Simulation summary

Formula  Symmetry  System  experiment  Method  Remark  Result
Sr2ZnO2BrCl  I4mm  -  -  r2SCAN shifted to the HSE06 gap  -  direct absorption edge (α = 1 μm⁻¹) 5.16 eV; calculated onset energy in excess of the band gap Eg 1.91 eV; direct absorption edge (α = 10 μm⁻¹) 5.83 eV; coefficient of direct absorption for 589 nm light 0.00 per μm; photovoltaic efficiency limit of a 0.5 μm film from direct optical transitions 0.0 %
Sr7Re4O19  C2/m  -  -  DFT (r2SCAN)  -  m*_DOS (electrons) 5.8 m_e; NC (300 K) 3.5e+20 cm⁻³; energy of the next same-spin conduction band above the lowest conduction band 0.00 eV; effective mass of a hole (m*h) 3.6 m_e; mh* (DOS) 3.3 m_e; effective density of states in the valence band at room temperature 1.5e+20 cm⁻³
Cu2Au2Sb  P4/mbm, #127  -  -  DFT (r2SCAN)  -  density of states at the Fermi level 0.33 per eV per atom
RhPd14Sn  Amm2, #38  119Sn Mössbauer spectroscopy  -  DFT (r2SCAN)  -  isomer shift at Sn nuclei (CaSnO3 or SnO2 standard) 1.43 mm/s; Mössbauer quadrupole splitting of tin 0.22 mm/s; Sn-site Vzz -2.51 ×10²¹ V/m²; EFG asymmetry parameter η at the Sn site 0.70
TaWSe2Te2  P3m1, #156  neutral point defect V_Te (site 3 of 4), 36-atom cell, from the pure elements  -  hybrid DFT (HSE06)  doubtful: it includes the strain energy of another functional's geometry  E_form 2.79 eV
BiCmI6  C2, #5  -  -  r2SCAN+rVV10  -  monolayer IP 6.78 eV; monolayer electron affinity 3.90 eV; monolayer total magnetic moment 7 μB per formula unit; monolayer thickness between outermost atomic centers 3.58 angstrom; bulk layer spacing d 7.00 angstrom; closest interlayer contact distance 4.24 angstrom
BeGaVO4  Cmcm, #63  -  -  hybrid DFT (HSE06)  -  calculated minimum vertical gap between the valence and conduction bands 3.49 eV
TlAuCl5  P-1, #2  -  -  r2SCAN+rVV10  -  E_hull 41 meV per atom; cohesive energy 2.52 eV/atom; mass density 4.85 g/cm^3; SOC-corrected formation energy -0.687 eV/atom
Cs2BiBr5  Pnma, #62  -  -  r2SCAN+rVV10  -  Bader partial charge averaged over Cs sites 0.84 e; Bader partial charge averaged over Bi sites 1.54 e; Bader partial charge averaged over Br sites -0.64 e
LiNi4Al3  P4/mmm  -  -  DFT (r2SCAN)  -  ΔEf -0.49 eV/atom
CsTiI2Cl  Cmcm, #63  -  -  r2SCAN+U+rVV10  -  distance between the nearest titanium and chlorine atoms 2.52 angstrom; distance between the nearest titanium and iodine atoms 2.94 angstrom; distance between the nearest cesium and iodine atoms 3.85 angstrom
Ir4Rh  I4/m, #87  -  -  DFT (r2SCAN)  -  unit-cell parameter a 6.076 angstrom; lattice parameter c 3.840 angstrom; mass density 20.42 g/cm^3; average nearest-neighbor distance 2.713 angstrom; avg. distance from Ir to its 12 NNs 2.717 angstrom
BaGdB3C3F  Cmce  -  -  DFT (r2SCAN)  -  mean atomic volume 12.3 Å^3/atom
LiBeP  P4/nmm, #129  -  volume 13.15 Å³/atom (diffraction)  DFT (r2SCAN)  -  mean atomic volume 13.0 Å^3/atom
YB  Cmcm  (100) surface, 7.0 Å film  -  hybrid DFT (HSE06)  doubtful: it includes the strain energy of another functional's geometry  γ_surf 1.70 J m-2
RbInThBr6  P-31c, #163  -  -  r2SCAN+rVV10  -  Bader partial charge averaged over Rb sites 0.87 e; Bader partial charge averaged over In sites 0.76 e; Bader partial charge averaged over Th sites 2.45 e; Bader partial charge averaged over Br sites -0.68 e
orthorhombic ScAlN2(010) [wurtzite (10-10)]/monoclinic ScNbO4(010) interface  -  -  -  r2SCAN+rVV10 with HSE06 band edges  -  ΔEv (ScAlN2 relative to ScNbO4) 2.52 eV; ΔEc (ScAlN2 relative to ScNbO4) 1.60 eV
HgVF6  R-3, #148  -  -  DFT (r2SCAN)  -  net magnetization 0.12 μB per atom
Sr3Y2UP6  C2/m, #12  -  -  r2SCAN+rVV10  -  me* along b 7.8 m_e; conduction-band effective mass at 5° from the a axis 10 m_e; electron effective mass at 5° from the normal to the ab plane 12 m_e
KScO2  R-3m, #166  point defect Mg_Sc  -  r2SCAN with HSE06 band edges  further charges may be stable  unpaired electron count at charge 0 1; unpaired electron count at charge -1 0.00
SiC3  P31m, #157  -  -  DFT (r2SCAN)  -  polycrystalline P-wave velocity 14.18 km s⁻¹; polycrystalline transverse sound velocity 9.172 km s⁻¹; Debye temperature derived from elastic moduli 1497 K
CuMnSbO6  P4_2nm, #102  -  -  r2SCAN+U  -  Cu-site Vzz 0.56 ×10²¹ V/m²; EFG asymmetry parameter η at the Cu site 0.47; magnitude of the Cu quadrupole coupling constant 2.97 MHz; maximum copper nuclear quadrupole resonance (NQR) frequency 1.54 MHz; Mn-site Vzz 1.09 ×10²¹ V/m²; EFG asymmetry parameter η at the Mn site 0.73
Cs2PdO2  Immm, #71  -  -  PET-OMat-S (machine-learned potential)  -  GH 19.59 GPa; E_Hill 51.87 GPa; Poisson's ratio (Hill) 0.324; polycrystalline P-wave velocity 3.437 km s⁻¹; polycrystalline transverse sound velocity 1.754 km s⁻¹; Debye temperature derived from elastic moduli 211.8 K
amorphous Si18Ge5Se67S10  -  -  -  a learned potential  -  ρ 3.279 g/cm^3; number density 30.471 atoms/nm³; average CN 2.462